Calculations on tetragonal AuCs3F6 (P4/mnc, tetragonal) with r2SCAN with spin–orbit coupling yield a SOC-corrected r2SCAN band gap of 1.82 eV. With r2SCAN with spin–orbit coupling, we obtain for trigonal calcium carbonate (P321, trigonal) a SOC-corrected r2SCAN band gap of 5.73 eV. With r2SCAN with spin–orbit coupling, we obtain for triclinic C4H18Cl6Hg3N2O2S2 (P-1, triclinic) a SOC-corrected r2SCAN band gap of 3.21 eV. Calculations on orthorhombic AsCsH2 (Pmmn, orthorhombic) with r2SCAN with spin–orbit coupling yield a SOC-corrected r2SCAN band gap of 1.96 eV. Calculations on rhombohedral Cl6InNa2Tl (R3, rhombohedral) with r2SCAN with spin–orbit coupling yield a SOC-corrected r2SCAN band gap of 3.67 eV. In the lab, Li3TaO4 (alloy, Fm-3m) shows a band gap of 4.65 eV. With r2SCAN with spin–orbit coupling, we obtain for monoclinic trilithium tantalate (C2/m, monoclinic) a SOC-corrected r2SCAN band gap of 3.18 eV. Calculations on dashkovaite (magnesium formate dihydrate) with r2SCAN with spin–orbit coupling yield a SOC-corrected r2SCAN band gap of 5.56 eV. Calculations on HgIn4P4S (R3m) with r2SCAN with spin–orbit coupling yield a SOC-corrected r2SCAN band gap of 0.76 eV. Calculations on Li2TeO3 (C2/c) with r2SCAN with spin–orbit coupling yield a SOC-corrected r2SCAN band gap of 3.91 eV. Experiment gives In4Te3 (Pnnm) a band gap of 0.48 eV (In4Se3 type, orthorhombic, direct). With r2SCAN with spin–orbit coupling, we obtain for orthorhombic tetraindium tritelluride (Pnnm, orthorhombic) a SOC-corrected r2SCAN band gap of 0.31 eV. With r2SCAN with spin–orbit coupling, we obtain for monoclinic K3O2S2V (P2_1/c, monoclinic) a SOC-corrected r2SCAN band gap of 2.63 eV. Calculations on Rb2LiRhBr6 (P-3m1) with r2SCAN with spin–orbit coupling yield a SOC-corrected r2SCAN band gap of 1.63 eV. Calculations on RbPbAs (P3m1) with r2SCAN with spin–orbit coupling yield a SOC-corrected r2SCAN band gap of 0.36 eV. Calculations on tetragonal HP5Sr8 (I-4, tetragonal) with r2SCAN with spin–orbit coupling yield a SOC-corrected r2SCAN band gap of 1.82 eV. Calculations on monoclinic K3NpO6 (P2_1/c, monoclinic) with r2SCAN with spin–orbit coupling yield a SOC-corrected r2SCAN band gap of 0.78 eV. Calculations on trigonal AlCu2O4Sc (P-3m1, trigonal) with r2SCAN with spin–orbit coupling yield a SOC-corrected r2SCAN band gap of 2.19 eV. Calculations on LiAcPuO6 (P312) with r2SCAN with spin–orbit coupling yield a SOC-corrected r2SCAN band gap of 0.16 eV. With r2SCAN with spin–orbit coupling, we obtain for orthorhombic HfIn2O5 (Pnma, orthorhombic) a SOC-corrected r2SCAN band gap of 2.20 eV. With r2SCAN with spin–orbit coupling, we obtain for tetragonal Br4KPbRb (I4mm, tetragonal) a SOC-corrected r2SCAN band gap of 1.60 eV. With r2SCAN with spin–orbit coupling, we obtain for triclinic AlF8Pb2Tl (P-1, triclinic) a SOC-corrected r2SCAN band gap of 4.33 eV. Calculations on monoclinic Ba4S2SeTe (P2/m, monoclinic) with r2SCAN with spin–orbit coupling yield a SOC-corrected r2SCAN band gap of 1.94 eV. Calculations on rhombohedral CsLi6NbO6 (R-3m, rhombohedral) with r2SCAN with spin–orbit coupling yield a SOC-corrected r2SCAN band gap of 4.14 eV. With r2SCAN with spin–orbit coupling, we obtain for CsNBr (P-3m1) a SOC-corrected r2SCAN band gap of 4.07 eV. Calculations on K3La2AcSe6 (C2/m) with r2SCAN with spin–orbit coupling yield a SOC-corrected r2SCAN band gap of 2.57 eV.